Crystal  Space group  Case  Functional  Cell volume per atom [Å3/atom]  experimental value
wurtzite ZnS  -  -  DFT (LDA)  19  volume 19.81 Å³/atom (diffraction)
La4SnTe4  #12  -  DFT-PBEsol  37  -
Ba2Mg2PbGe  #74  -  DFT (LDA)  30  -
MnBi2O6  P-31m  -  DFT-PBEsol  12  -
CaFeSi4O10  #130  -  r2SCAN+U  13  -
Sr3Cu3(PO4)4  #15  -  DFT-r2SCAN  13  -
SrRhGa  P4/nmm  -0.75% biaxial strain in the (001) plane  DFT-PBEsol  23  -
La2Ni4P3  I-4m2  -  r2SCAN+rVV10  16  -
CdBi2O6  P-31m  -  DFT-r2SCAN  14  CdBi2O6 (P321): volume 13.93 Å³/atom (diffraction)
MgTiTeO6  #149  -  SevenNet-l3i5 (machine-learned potential)  12  -
layered Cs3Sb2I9  -  -  rVV10  46  volume 46.04 Å³/atom (diffraction)
PrIrGe  #62  -  DFT-r2SCAN  20  -
Mg5GaSn  P4/mmm  -  r2SCAN+SOC  22  -
C14 HfMn2  #194  -  RPBE  15  volume 14.79 Å³/atom (diffraction)
Y3RuSn3Ge2  P-62m  -0.75% uniaxial strain along [1-100]  DFT-PBEsol  22  -
ZrOTe  #129  -  r2SCAN+rVV10  20  -